According to r2SCAN, SrBa8B6N12 (Pm-3m) has a m_e* (DOS) of 0.48 m₀, a N_c at room temperature of 8.4e+18 per cm³, a spacing of the two lowest CBs of 0.01 eV, a hole mass of 1.2 m₀, a valence-band density-of-states effective mass of 4.1 m₀ and an effective density of states for holes at room temperature of 2.1e+20 per cm³.
According to r2SCAN, InPt3Pd (Pnma) has an absorptive part of the interband relative permittivity at 0.5 eV of 126, an absorptive part of the interband relative permittivity at 0.75 eV of 70, an absorptive part of the interband relative permittivity at 1 eV of 58, an absorptive part of the interband relative permittivity at 1.25 eV of 41, an absorptive part of the interband relative permittivity at 1.5 eV of 31 and an absorptive part of the interband relative permittivity at 2 eV of 22.
At the r2SCAN + SOC level, CsBe2H5 (P4132) shows a spin splitting ΔE_VB of 15 meV and a conduction-electron spin splitting of 6 meV.
At the r2SCAN+rVV10 level, amorphous Hf0.84Lu0.16OxNy (N/(N+O) = 0.5) (remark: a learned potential made the glass) shows an optical dielectric constant of 6.02 and a static permittivity ε_s of 28.6.
At the EAM (force field) level, Ni2Co3Fe5 (C2/m) shows a polycrystalline shear modulus in the Voigt-Reuss-Hill approximation of 57.30 GPa, a VRH Young's modulus of 153.9 GPa, a Voigt-Reuss-Hill Poisson ratio ν_VRH of 0.343, a longitudinal wave speed c_L in a polycrystal of 5.366 km s⁻¹, a transverse elastic wave velocity in the polycrystal of 2.623 km s⁻¹ and a θ_D from elastic constants of 389.4 K.
At the r2SCAN+rVV10 level, MnHg4Te4S (I-4) shows a largest atom-resolved magnetic moment of 4.31 μB, a magnetisation μ_0M of 0.00 T and an energy by which FM order is favored over the best competing order of -15 meV per magnetic atom.
At the r2SCAN level, Ni3Ca2Ge5 (Ibam) shows an optical absorption per unit volume of a small spherical particle in water between 400 and 700 nm of 18 μm²/μm³ and an optical absorption per unit volume of a small spherical particle in water between 700 and 1350 nm of 6.0 μm²/μm³.
According to PBE0, Cd2K2Si2O7 (P-31m) has a static ε_r of 9.6.
According to PBEsol, a neutral O interstitial defect in Ga3ZnZr2 (R-3m) (24-atom cell, from the pure elements) has a defect formation energy of -1.71 eV.
At the r2SCAN+rVV10 level, C6H11AlCl2O (P-1) shows a hull distance of 59 meV/atom, a crystal binding energy relative to isolated atoms of 4.41 eV per atom and a crystallographic density D_x of 1.54 g/cm^3.
According to optPBE-vdW, black P (Cmce) (remark: without LO-TO splitting) has a highest phonon wavenumber at q = 0 (without LO–TO splitting) of 451 cm⁻¹. Measurements on it find a highest zone-centre phonon of 467 cm⁻¹ (orthorhombic A17 black phosphorus, Raman).
At the r2SCAN+rVV10 level, a TiN (110) contact to ML MoTe2 shows a work per unit area to rigidly separate the interface of 1.147 J/m2, a vertical separation d_z at the interface of 2.633 Å, a contact work function of 3.074 eV and a vacuum level shift on adding the 2D layer of 0.958 eV.